Computed values

compound & symmetry & case & functional & remark & result & measured \\
\hline
AgInTe₂ (silver indium telluride) & P-4m2, tetragonal & - & r²SCAN+rVV10 & - & Ag 4d orbital occupancy per atom 9.9; barycentre of the filled part of the Ag 4d band referenced to the valence band edge E_v -3.96 eV; In 5s orbital occupancy per atom 1.1; barycentre of the filled part of the In 5s band referenced to the valence band edge E_v -6.28 eV; In 5p orbital occupancy per atom 1.7; Te 5s orbital occupancy per atom 1.7 & - \\
Nd3CuGeS7 & P63 & - & r2SCAN & signs depend on the cell's orientation & nonlinear optical coefficient d31 3.85 pm/V; nonlinear optical coefficient d33 -0.83 pm/V & - \\
VB2O4 & C2/c & (010) surface, ending in VO2 over 2 B & r²SCAN+U & - & E_surf 1.08 J/m^2 & - \\
PtSiAs & Pbca, orthorhombic & - & r2SCAN & - & energy above the ground-state hull 0.0 meV per atom; cohesive energy E_c 4.96 eV atom⁻¹; ρ_calc 9.58 g cm⁻³; formation energy per atom including spin-orbit coupling -0.548 eV atom⁻¹ & - \\
BaAu2O4 & I41/a & (001) surface, ending in half a plane of O over Ba and, on the other side, ending in half a plane of O over 2 Au & r2SCAN & - & mean specific surface energy 1.64 J/m^2; mean tensile surface stress averaged over in-plane directions -1.0 N/m & - \\
TiScBr₆ & R-3, rhombohedral & - & r²SCAN+SOC & doubtful: the run may have ended in a false, metastable or unconverged electronic or spin state & DOS near E_F (about ±0.2 eV) 0.596 states/eV per atom & - \\
B5P2AsSb2 & R3m & - & HSE06 & - & calculated smallest direct gap 1.616 eV & - \\
MnGeO₃ (manganese metagermanate) & Pmma, orthorhombic & - & rVV10 & not the ground state; without LO-TO splitting & ω_max(Γ) 625 cm^-1 & - \\
EuGe2-type barium disilicide & - & - & HSE06 & without LO-TO splitting & ω_max(Γ) 411 cm^-1 & BaSi2 (orthorhombic, Pnma): highest zone-centre phonon 486 cm⁻¹ (film, Raman microscopy) \\
ScWN₃ & R3c, rhombohedral & self-trapped electron & r2SCAN & no self-trapped carrier was found & self-trapping energy E_ST 0.00 eV & - \\
(110)-oriented WSi₂ contact on (001)-oriented silicon, with arsenic substituted for silicon at the interface & - & 1.12×10¹⁴ cm⁻² & r2SCAN & a nearly equal site gives another shift; an idealized interface; this method failed its lab check & ΔΦ_Bn (doped − undoped) -0.21 eV & - \\
Ba2MgC6O6N6 & R-3 & K on Ba's site & r²SCAN with HSE06 band edges & further charges may be stable & unpaired electron count at charge 0 1; unpaired electron count at charge -1 0.00 & - \\